{"formula": "Zn2NCl", "sg": "I-42d", "xc": "HSE06", "theoretical least direct gap [eV]": 3.17, "theoretical band gap with spin-orbit coupling [eV]": 3.16, "expt.": "Zn2NCl (Pna21): band gap 3.21 eV"}
{"formula": "Sr3Ca2Si2N6", "sg": "C2/c", "xc": "HSE06", "theoretical least direct gap [eV]": 3.03, "theoretical band gap with spin-orbit coupling [eV]": 2.86}
{"formula": "Ag3CuSe2", "sg": "I4132", "xc": "r2SCAN", "theoretical least direct gap [eV]": 0.17}
{"formula": "TlNpSe2F", "sg": "P21/m", "xc": "HSE06", "theoretical least direct gap [eV]": 2.11}
{"formula": "YMgInS4", "sg": "Imma", "xc": "HSE06", "theoretical least direct gap [eV]": 1.72, "theoretical band gap with spin-orbit coupling [eV]": 1.69}
{"formula": "PbAs2Se4", "sg": "R-3m", "xc": "HSE06", "theoretical least direct gap [eV]": 0.85, "theoretical band gap with spin-orbit coupling [eV]": 0.73, "theoretical least direct gap with spin-orbit coupling [eV]": 0.73}
{"formula": "NaGa(CO3)2", "sg": "R-3", "xc": "HSE06", "theoretical least direct gap [eV]": 6.77, "theoretical band gap with spin-orbit coupling [eV]": 5.93}
{"formula": "NaEu(SeO4)2", "sg": "P-1", "xc": "HSE06", "theoretical least direct gap [eV]": 2.96}
{"formula": "Sr2Si5N8", "sg": "Pmn21", "case": "at the r2SCAN geometry", "xc": "CAM-B3LYP", "theoretical least direct gap [eV]": 7.54, "expt.": "optical gap 4.4 eV (approximate, reflection spectrum)"}
{"formula": "C5N5S3Cl", "sg": "P21/c", "xc": "r2SCAN+rVV10", "theoretical least direct gap [eV]": 1.96}
{"formula": "GdInSe2", "sg": "R-3m", "xc": "HSE06", "theoretical least direct gap [eV]": 1.29}
{"formula": "BaAg7FeV7F48", "sg": "Cm", "xc": "HSE06", "theoretical least direct gap [eV]": 0.79}
{"formula": "Rb3AgCu2Cl8", "sg": "C2/m", "xc": "r2SCAN+U+rVV10", "theoretical least direct gap [eV]": 0.43}
{"formula": "BiVO4", "sg": "P6222", "xc": "r2SCAN", "theoretical least direct gap [eV]": 2.77}
{"formula": "CsLaS2", "sg": "R-3m", "xc": "HSE06", "theoretical least direct gap [eV]": 3.53, "theoretical band gap with spin-orbit coupling [eV]": 3.27}
{"formula": "PdGeSeS2", "sg": "C2/m", "xc": "r2SCAN+rVV10", "theoretical least direct gap [eV]": 1.54}
{"formula": "YAgMgTe3", "sg": "R3m", "xc": "r2SCANh", "theoretical least direct gap [eV]": 2.61, "density [g/cm³]": 5.14, "energy above competing phases [meV/atom]": 17}
{"formula": "K3TiF6", "sg": "P-1", "xc": "HSE06", "theoretical least direct gap [eV]": 3.38}
{"formula": "AgIn4AlSe8", "sg": "P-42m", "xc": "HSE06", "theoretical least direct gap [eV]": 1.46, "theoretical band gap with spin-orbit coupling [eV]": 1.35}
{"formula": "Mn3FeNb8O24", "sg": "P2", "xc": "r2SCAN+U", "theoretical least direct gap [eV]": 2.07}
{"formula": "CaVTeO6", "sg": "P-31c", "xc": "HSE06", "theoretical least direct gap [eV]": 2.99, "theoretical band gap with spin-orbit coupling [eV]": 2.89}
{"formula": "LiMgInO3", "sg": "Imm2", "xc": "r2SCAN", "theoretical least direct gap [eV]": 3.58}
{"formula": "AcZnAsO", "sg": "Cmcm", "xc": "HSE06", "theoretical least direct gap [eV]": 0.26, "density [g/cm³]": 8.18, "energy above competing phases [meV/atom]": 321}
{"formula": "Ca2Si5N8", "sg": "P21", "xc": "r2SCAN", "theoretical least direct gap [eV]": 3.90}